Calculations on fergusonite TaLuO4 (space group C2/c, #15) with r2SCAN yield an elastic Debye temperature of 416.2 K.
With G0W0 from r2SCAN, we obtain for YLu3O6 (space group Ia-3, #206) a theoretical excess of the least direct gap over the band gap by G0W0, before the exciton of 0.01 eV.
With r2SCAN, we obtain for IrRbCs2O4 (space group I-4m2, #119) an energy above hull of 12 meV/atom, a cohesive energy of 3.93 eV/atom, a density of 5.75 g/cm³ and a formation energy with spin-orbit coupling of -1.357 eV/atom.
Calculations on RhY6P2S3 (space group C2/m, #12) with r2SCAN yield a band centre from the Fermi level (filled shells, S 3p) of -4.98 eV.
Calculations on Ir3MgLa2Ge4 (space group P-4m2, #115) with r2SCAN yield a permittivity at 633 nm (ε1) of -2.3 and a permittivity at 633 nm (ε2) of 11.
With r2SCAN, we obtain for ThSi2-type BaGe2 (space group I41/amd, #141) a volume of 28 Å³/atom. In experiments on it, the volume is 27.93 Å³/atom (diffraction).
With r2SCAN, we obtain for Ga2Pd2YSr (space group P-3m1, #164) a field gradient Vzz (Pd) of 9.12 ×10²¹ V/m², a field gradient's asymmetry (Pd) of 0.00, a quadrupole coupling size (Pd) of 146 MHz, a highest NQR line (Pd) of 43.7 MHz, a field gradient Vzz (Ga) of 13.1 ×10²¹ V/m² and a field gradient's asymmetry (Ga) of 0.00.
Calculations on FePd9Ga2 (space group P4/mmm) with r2SCAN yield an energy of formation of -0.4 eV/atom.
Calculations on La5Y6Sc (space group C2/m) with r2SCAN yield an electrons per atom (filled shells, Sc 3d) of 1.6 and a band centre from the Fermi level (filled shells, Sc 3d) of -0.74 eV.
With r2SCAN+D3(BJ), we obtain for CdAsSe3 (space group R-3, #148) a lowest optical phonon at the zone centre (negative if imaginary) of 26.60 cm⁻¹.
Calculations on rock-salt RbH (space group Fm-3m) with r2SCAN+rVV10 shifted to the HSE06 gap yield a refractive index at long wavelengths of 1.62, an electronic permittivity of 2.61, a refractive index at 589 nm of 1.66, a Abbe number of 17, an onset of direct absorption at 1 per μm of 3.90 eV and a theoretical onset above band gap of 0.00 eV.
With r2SCAN, we obtain for In4Co (space group P4/mmm, #123) (without spin polarization) an energy of formation of 0.1 eV/atom.
With r2SCAN+rVV10, we obtain for orthorhombic K2S3(100) on top of cubic Si(100) a work of separation of 1.06 J/m², a shortest distance across of 2.23 Å and an interface dipole of -0.593 eV.
With r2SCAN, we obtain for CuCo2Zr (space group P4/mmm, #123) a colour CIELAB (L*) of 83, a colour CIELAB (a*) of 0.00, a colour CIELAB (b*) of 1 and a colour CIELAB (C*) of 1.
Calculations on N on S's site in 6H-ZnS (space group P63mc) (site 2b at 1/3 2/3 0.29, in the growth that favours it most) with r2SCAN with HSE06 band edges (remark: further charges may be stable) yield a formation energy with Fermi level at valence band top (charge -1) of 3.16 eV.
With r2SCAN, we obtain for Sc2CaS4 (space group Pnma, #62) (at 300 kelvin) a cubic forces at classical thermal displacements percent of harmonic of 17, a four phonon percent of heat carrying phonons scattering of 13 and a tunnelling percent of conductivity of 12.